Simulation summary

cubic Na (110) grown on cubic CoSi (100), coincidence cell 4 | r2SCAN+rVV10 | work of interfacial separation 1.38 J/m² | shortest distance across the interface 2.79 Å | Φ(Na) − Φ(CoSi) -1.68 eV
orthorhombic HgO, -2% (001) biaxial strain | PBEsol+D3(BJ) (remark: doubtful: it relaxed to a cell whose proportions differ from the given one's by over 8%) | min. optical phonon freq. at Γ (imag. as negative) 38.01 cm-1
Al$_2$CuO$_6$Sb (P-1, no. 2), spin-unpolarized | r2SCAN+rVV10 | mass density 5.46 g/cm^3 | cohesion energy 5.46 eV per atom
Li2Mg2Cu (R-3m), (01-15) surface | LDA | E$_{vac}$ − E$_F$ 3.89 eV
Fr$_2$I$_3$K (P-3m1, no. 164) | r2SCAN+rVV10 | electron effective mass in the ab plane 0.34 m₀ | electron m* (∥ c) 0.33 m₀
O$_3$SnTi (R3m, no. 160) | HSE06 | theoretical electronic band gap 2.74 eV; vs expt.: O3SnTi (R-3): band gap 1.82 eV (powder, diffuse reflectance)
Cu$_3$O$_{18}$Se$_6$Tl$_2$ (P-1, no. 2) | r2SCAN+U with independent particles and r2SCAN+U's gap, at 589 nm | optical birefringence at λ = 589 nm (provided ħω is below the direct bandgap) 0.407 | n at 589 nm (for ħω < direct E$_g$) 2.36
ErK$_3$O$_6$Y$_2$ (C2/m, no. 12) | r²SCAN | energy separation ΔE to the next valence band 0.00 eV
Cs$_2$Mg$_2$O$_7$Si$_2$ (P-31m, no. 162) | HSE06 | theoretical E$_g$^dir 6.215 eV
AuMgZn$_2$ (I4/mmm, no. 139) | LDA | volume per atom 14.9 Å³ per atom
melt-quenched amorphous Sr–Ta–Zr–O (14.1 at.% Sr, 11.2 at.% Ta, 10.8 at.% Zr and 63.8 at.% O) | r2SCAN+rVV10 (remark: a learned potential made the glass) | ρ 5.89 g/cm^3
Al$_{0.875}$Ga$_{0.125}$As$_{0.625}$P$_{0.375}$/Al$_{0.8125}$In$_{0.1875}$P heterojunction, pseudomorphic on AlP$_{0.625}$Sb$_{0.375}$(001) | HSE06 + spin-orbit coupling | conduction band lineup (Al0.8125In0.1875P measured from Al0.875Ga0.125As0.625P0.375) -0.129 eV | valence band lineup (Al0.875Ga0.125As0.625P0.375 measured from Al0.8125In0.1875P) 0.238 eV | theoretical E$_g$(Al$_{0.875}$Ga$_{0.125}$As$_{0.625}$P$_{0.375}$) 1.789 eV | theoretical E$_g$(Al0.8125In0.1875P) 1.898 eV
BLi$_3$O$_7$SiSn (P2$_1$/m, no. 11) | r²SCAN | energy separation ΔE to the next valence band 0.00 eV
NaRb$_2$Sb$_2$Sc (Ibam, no. 72) | r2SCAN+rVV10 | number of electrons in occupied 4p states per Rb atom 6.0 | DOS-weighted average of E − E$_{VBM}$ over occupied Rb 4p states -11.96 eV | number of electrons in occupied 3d states per Sc atom 1.7 | DOS-weighted average of E − E$_{VBM}$ over occupied Sc 3d states -1.15 eV | number of electrons in occupied 5s states per Sb atom 1.7 | DOS-weighted average of E − E$_{VBM}$ over occupied Sb 5s states -8.09 eV
ZnSiO3 (Fmmm) | HSE06 | theoretical electronic band gap 5.29 eV
Mo$_3$Se$_6$Te$_2$W (P-6m2, no. 187), evaluated at temperature T = 600 K | r2SCAN+rVV10 | lattice thermal conductivity 14 W/m·K | lattice thermal conductivity κ$_l$ in the absence of isotopic disorder 14 W/m·K | lattice thermal conductivity at a grain size of 100 nm 8.1 W/m·K | lattice contribution to the thermal diffusivity 7.4 mm²/s | isochoric volumetric heat capacity 1.86 MJ/(m³ K) | heat-capacity-weighted mean anharmonic linewidth relative to frequency (%) 0.74